{"compound": "FePd8In2", "space_group": "Immm", "method": "r2SCAN meta-GGA", "occupation n_3d per Fe atom": 6.3, "Fe 3d-band center vs. E_F (occupied states) [eV]": -4.05, "occupation n_4d per Pd atom": 9.4, "Pd 4d-band center vs. E_F (occupied states) [eV]": -2.64, "occupation n_5s per In atom": 1.2, "In 5s-band center vs. E_F (occupied states) [eV]": -5.87}
{"compound": "CaSnB", "space_group": "P-6m2", "method": "r2SCAN meta-GGA", "bare plasma frequency ω_pl [eV]": 4.33, "r.m.s. Fermi speed [×10⁵ m/s]": 6.87, "product of resistivity and mean free path [×10⁻¹⁶ Ω m²]": 18.5, "lowest Drude plasma frequency [eV]": 3.90, "maximum plasma energy ħω_p [eV]": 4.54, "ρ_0λ along the best axis [×10⁻¹⁶ Ω m²]": 16.8}
{"compound": "C10H10Cl4N4Zn", "space_group": "C2/c", "method": "r²SCAN+rVV10", "mean atoms-in-molecules (AIM) charge on Zn [e]": 1.21, "mean atoms-in-molecules (AIM) charge on C [e]": 0.34, "mean atoms-in-molecules (AIM) charge on N [e]": -1.31, "mean atoms-in-molecules (AIM) charge on H [e]": 0.24, "mean atoms-in-molecules (AIM) charge on Cl [e]": -0.46}
{"compound": "Pd5AgP", "space_group": "P4/mmm", "method": "r2SCAN meta-GGA", "Im ε_inter at ħω = 0.5 eV": 42, "Im ε_inter at ħω = 0.75 eV": 40, "Im ε_inter at ħω = 1 eV": 38, "Im ε_inter at ħω = 1.25 eV": 31, "Im ε_inter at ħω = 1.5 eV": 24, "Im ε_inter at ħω = 2 eV": 17}
{"compound": "C18H12N6O4Zn", "space_group": "C2", "method": "r²SCAN+rVV10", "occupation n_2p per N atom": 3.4, "nitrogen 2p band centre (filled states only, valence band top at zero) [eV]": -5.06, "occupation n_1s per H atom": 0.7, "hydrogen 1s band centre (filled states only, valence band top at zero) [eV]": -6.12}
{"compound": "SrAl", "space_group": "R-3m", "method": "r²SCAN+rVV10", "Sr 4d PDOS at E_F (states/eV/Sr atom)": 0.43, "Al 3p PDOS at E_F (states/eV/Al atom)": 0.24}
{"compound": "AgBiSnS4", "space_group": "Imma", "method": "r²SCAN+rVV10 and r²SCAN", "effective longitudinal optical phonon frequency [meV]": 29}
{"compound": "SrCa6Mg5", "space_group": "Cmmm", "method": "r2SCAN meta-GGA", "principal EFG component V_zz at the Sr site [×10²¹ V/m²]": -0.69, "quadrupole asymmetry parameter for strontium": 0.52, "Sr NQCC (absolute value) [MHz]": 5.11, "highest Sr NQR frequency [MHz]": 0.833}
{"compound": "monteponite (CdO)", "system": "-2.4% uniaxial strain along [001]", "method": "HSE06 hybrid DFT", "remark": "without LO-TO splitting", "highest optical phonon frequency at Γ [cm-1]": 318, "experiment": "unstrained CdO (rocksalt, Fm-3m): highest zone-centre phonon = 262 cm⁻¹ (infrared measurements)"}
{"compound": "MoCr3", "space_group": "Fm-3m", "method": "r2SCAN meta-GGA", "C11 [GPa]": 360, "C12 [GPa]": 45.4, "C44 [GPa]": 99.9}
{"compound": "Ta0.5V0.5", "space_group": "Im-3m", "system": "configurationally random alloy", "method": "r2SCAN meta-GGA", "formation energy per atom [eV atom⁻¹]": 0.06}
{"compound": "β-MgMoO4", "system": "substitutional niobium on the molybdenum site, site 4i at 0.27 0 0.91", "method": "r²SCAN with HSE06 band edges", "emission linewidth at 300 K for electron capture by the 0 charge state [eV]": 0.62}
{"compound": "CaLa2P2", "space_group": "P4/mbm", "method": "r²SCAN+rVV10", "unscreened free-carrier plasma energy ħω_p [eV]": 1.79, "energy of the lowest plasmon mode [eV]": 14.01, "solar energy absorption of an opaque layer [%]": 62, "VLT (10 nm film) [%]": 45, "hyperbolic spectral bandwidth Δ(ħω) [eV]": 0.00, "average interband contribution to Im(ε) in the 800–2500 nm range": 13}
{"compound": "Rb3Co2H9", "space_group": "P63/mmc", "method": "r2SCAN meta-GGA", "principal EFG component V_zz at the Co site [×10²¹ V/m²]": 0.23, "quadrupole asymmetry parameter for cobalt": 0.00, "Co NQCC (absolute value) [MHz]": 2.36, "highest Co NQR frequency [MHz]": 0.506}
{"compound": "Cr2As", "space_group": "P-62m", "method": "r²SCAN + SOC", "μ₀M_spin [T]": 0.21}
{"compound": "BaAm(PO4)2", "space_group": "C2/c", "method": "r2SCAN meta-GGA", "spin splitting between the valence band edges [eV]": 0.48, "energy separation between the spin-up and spin-down conduction band minima [eV]": 2.08}
{"compound": "YBCO-124 (Ba2YCu4O8)", "method": "r2SCAN meta-GGA", "volume per atom [Å^3/atom]": 13.4, "experiment": "volume = 13.47 Å³/atom (diffraction)"}
{"compound": "Cu2WTe4", "space_group": "P-42m", "method": "r²SCAN+rVV10", "energy above hull (E_hull) [meV atom⁻¹]": 45, "cohesive energy [eV atom⁻¹]": 3.85, "volumetric mass density [g/cc]": 6.88, "E_form (SOC) [eV atom⁻¹]": -0.037}
{"compound": "Fe4Co5", "space_group": "I4/mmm", "system": "on the lattice of Fe4Pd5", "method": "rVV10", "net magnetization [Bohr magnetons per atom]": 2.11}
{"compound": "Ca2CePaP4", "space_group": "P2/m", "method": "r2SCAN meta-GGA", "magnetisation μ_0M [T]": 0.055, "spin polarization of the density of states at the Fermi level [%]": 70}
{"compound": "Fm-3m CeO2(110) on F-43m ZnSe(110)", "method": "r²SCAN+rVV10", "work of separation per unit area [J m-2]": 1.18, "shortest nearest-neighbour distance across the interface [Å]": 1.95, "interface dipole Δ [eV]": -2.14}
{"compound": "C8H9NO5S", "space_group": "P-1", "method": "r²SCAN+rVV10", "C11 [GPa]": 17.4, "C12 [GPa]": 8.6, "C13 [GPa]": 9.4, "C22 [GPa]": 27.8, "C23 [GPa]": 14.8, "C33 [GPa]": 36.5}
{"compound": "TlAlSe2", "space_group": "I4/mcm", "system": "carriers: both", "method": "HSE06 hybrid DFT", "smallest HSE06 direct gap between the first and second conduction bands near the band edge [eV]": 2.68, "smallest HSE06 direct gap between the first and second conduction bands near the band edge (up to 5 eV) [eV]": 2.68, "minimum effective mass of holes over all directions at the HSE06 level [m0]": 0.36, "maximum effective mass of holes over all directions with the HSE06 hybrid functional [m0]": 2.83, "HSE06 density-of-states hole mass m_dh [m0]": 1.11, "assured m*_DOS,h (HSE06) [m0]": 1.11}
{"compound": "NiPtO3", "space_group": "R-3", "system": "F substituting for O, 1 in 24", "method": "r²SCAN0", "remark": "not the ground state", "maximum spin magnetic moment on a single atom [μ_B]": 1.768}